Calculated properties

AgCaSb (space group P63mc, hexagonal), temperature: 300 | PET-OMAD, anharmonic (SCPH), at 300 K (on a structure that the potential relaxed and DFT didn't) | equilibrium volume at room temperature (SCPH, MLIP) 24.43 Å³/atom | S_vib (300 K, SCPH, MLIP) 124.8 J/(mol K) [experiment: AgCaSb (Pnma): volume = 24.75 Å³/atom (diffraction)]
CsCl-type AgLi | DFT-PBE | linear CTE α_avg (300 K) 34.81 10⁻⁶/K | average Grüneisen parameter at room temperature 1.850 | CP(T = 300 K) 48.26 J/(mol K) | absolute entropy at 298.15 K 70.96 J/(mol K)
Co2MgCaH6 (space group Fm-3m, cubic), element: H | PET-OMat, harmonic (on a structure that the potential relaxed and DFT didn't) | MLIP ratio of the top to the bottom of the first phonon gap (1 if gapless) 1.77 | zero-point energy from a machine-learned potential 119.8 meV atom⁻¹ | S_vib (298 K, MLIP) 132 J/(mol K) | MLIP harmonic CV(298 K) 135 J/(mol K) | MLIP-predicted mean hydrogen phonon frequency 944 1/cm | 1D u_rms (H, 298 K, ML potential) 0.155 angstrom
Co4Cu3NaO12 (space group Im-3, cubic), double counting: following, kelvin: 600 | PBEsol+DMFT at 600 K | share of the density of states projected onto magnetic ions at the poorer gap edge in dynamical mean-field theory (0 if there is no gap or a wide band sets it) 0.0 % | electronic heat capacity coefficient by DMFT 114 mJ/(mol K²)
ZnHgSeTe (space group Pmm2, orthorhombic) | DFT-PBEsol | minimum optical phonon frequency ω_min at the Γ point (imaginary modes negative) 27.22 1/cm | linear CTE α_avg (300 K) 6.540 10⁻⁶/K | average Grüneisen parameter at room temperature 0.705 | CP(T = 300 K) 97.08 J/(mol K) | absolute entropy at 298.15 K 181.56 J/(mol K)
Nb2C (space group P-3m1, trigonal) | PBEsol, quasi-harmonic to first order, at constant pressure | isobaric heat capacity Cp at room temperature (PBEsol) 60.0 J/(mol K) [experiment: NbC0.5 (alloy, β-Nb2C): heat capacity = 7.59 cal/(mol K) (298.15 K)]
LaFrO2 (space group P63/mmc, hexagonal) | PBEsol, harmonic, at constant volume | isochoric heat capacity at T = 298 K from harmonic lattice dynamics (DFT-PBEsol) 91.6 J/(mol K)
PbLaLuS4 (space group Pnma), element: Pb | a learned potential, harmonic, on a structure that the potential relaxed and DFT didn't | MLIP ratio of the top to the bottom of the first phonon gap (1 if gapless) 1.06 | zero-point energy from a machine-learned potential 31.0 meV atom⁻¹ | S_vib (298 K, MLIP) 251.3 J/(mol K) | MLIP-predicted mean lead phonon frequency 56 1/cm | 1D u_rms (Pb, 298 K, ML potential) 0.140 angstrom
Fe6ZnO7 (space group R-3, rhombohedral) | harmonic phonons (r²SCAN+U, with PBEsol+U's Born charges) | ratio of upper to lower edge of the lowest phonon band gap (r2SCAN+U, 1 if no gap) 1 | phonon zero-point energy EZP from r2SCAN with a Hubbard U correction 53.2 meV atom⁻¹ | r2SCAN+U vibrational entropy S_vib at 298 K 307 J/(mol K) | phonon heat capacity at 298 K in the harmonic approximation (r2SCAN+U) 294 J/(mol K)
Rh2Sr3O7 (space group I4/mmm, tetragonal), double counting: following, kelvin: 600 | PBEsol+DMFT at 600 K | share of the density of states projected onto magnetic ions at the poorer gap edge in dynamical mean-field theory (0 if there is no gap or a wide band sets it) 0.0 % | electronic heat capacity coefficient by DMFT 41 mJ/(mol K²)
AgIr3 (space group P4/mmm, tetragonal) | PET-OMAD-S (machine-learned potential) | minimum optical phonon frequency ω_min at the Γ point (imaginary modes negative) 95.97 1/cm | linear CTE α_avg (300 K) 7.271 10⁻⁶/K | average Grüneisen parameter at room temperature 2.053 | CP(T = 300 K) 96.68 J/(mol K) | absolute entropy at 298.15 K 138.92 J/(mol K)
GaSr6Ge (space group P-6, hexagonal) | PBEsol, harmonic, at constant volume | isochoric heat capacity at T = 298 K from harmonic lattice dynamics (DFT-PBEsol) 196.0 J/(mol K)
LuYP2O8 (space group I-4m2, tetragonal) | DFT-PBEsol | ε∞ (isotropic average) 3.371 | linear CTE α_avg (300 K) 4.590 10⁻⁶/K | CTE perpendicular to c at room temperature 4.249 10⁻⁶/K | linear expansion coefficient α∥c at room temperature 5.271 10⁻⁶/K | average Grüneisen parameter at room temperature 0.853 | CP(T = 300 K) 201.6 J/(mol K)
wurtzite InP (space group P63mc) | DFT-PBEsol | absolute entropy at 298.15 K 64.92 J/(mol K) [experiment: InP (F-43m): standard entropy = 59.8 J/(mol K) (298 K)]
gamma-AlTi, 4 GPa | DFT-PBEsol | minimum optical phonon frequency ω_min at the Γ point (imaginary modes negative) 283.5 1/cm | linear CTE α_avg (300 K) 8.006 10⁻⁶/K | average Grüneisen parameter at room temperature 1.330 | CP(T = 300 K) 45.50 J/(mol K) | absolute entropy at 298.15 K 46.34 J/(mol K) [experiment: AlTi (δ) at ambient pressure: standard entropy = 52.3 J/(mol K) (298 K); AlTi (L1_0, P4/mmm) at ambient pressure: linear thermal expansion coefficient = 11 10⁻⁶/K]
AuScGe (space group P-6m2, hexagonal), element: Au | PBEsol, harmonic | ratio of upper to lower edge frequency of the lowest phonon band gap (PBEsol, 1 if no gap) 1 | E_ZPE from PBEsol phonons 28.2 meV atom⁻¹ | vibrational entropy at 298 K (PBEsol) 108.6 J/(mol K) | phonon band centre of the Au sublattice (DFT-PBEsol) 96 1/cm | mean force constant of Au (PBEsol) 132 N/m | single-axis r.m.s. vibration amplitude of gold at 0 K calculated with the PBEsol functional 0.0327 angstrom